r2SCAN on a learned potential's paths predicts that Ba migration by the vacancy mechanism in BaPt4Ge12 [Im-3] (path: the easiest) has a migration barrier of 4.13 eV.

r²SCAN gives Zn3AgRh2 [Cmmm] an elastic constant (C11) of 273 GPa, an elastic constant (C12) of 91.2 GPa, an elastic constant (C13) of 134 GPa, an elastic constant (C22) of 258 GPa, an elastic constant (C23) of 134 GPa and an elastic constant (C33) of 221 GPa.

r2SCAN+rVV10 gives P63/mmc Mg(10-11) on Cmcm ZrSi2(021) a work of separation of 1.91 J/m², a shortest distance across of 2.59 Å and a contact potential of -1.03 eV.

r2SCAN+rVV10 predicts that Al2S2ICl [Cm] has a theoretical least direct gap of 2.28 eV and a theoretical band gap with spin-orbit coupling of 2.22 eV.

r²SCAN gives In5Pd6Mg [Cmmm] a volume of 17.2 Å³ per atom.

r2SCAN + SOC predicts that electrons in orthorhombic vanadium pentoxide [Pmmn] has a Seebeck coefficient at 900 K (doping 1e+18 per cm³) of -779 μV/K, a Seebeck coefficient at 900 K (doping 1e+19 per cm³) of -581 μV/K, a Seebeck coefficient at 900 K (doping 1e+20 per cm³) of -383 μV/K and a Seebeck coefficient at 900 K (doping 1e+21 per cm³) of -192 μV/K.

r²SCAN predicts that ZrBaTeO6 [P-31c] has a quadrupole coupling size (O) of 6.10 MHz and a highest NQR line (O) of 1.82 MHz.

GGA-PBEsol predicts that Y2Ge2O7 (yttrium pyrogermanate) [C2/m] ((001)-plane biaxial strain: +1%) has a volume of 14.1 Å³ per atom. Measurements on unstrained Y2Ge2O7 (P43212) find a volume of 13.01 Å³/atom (295 K, diffraction).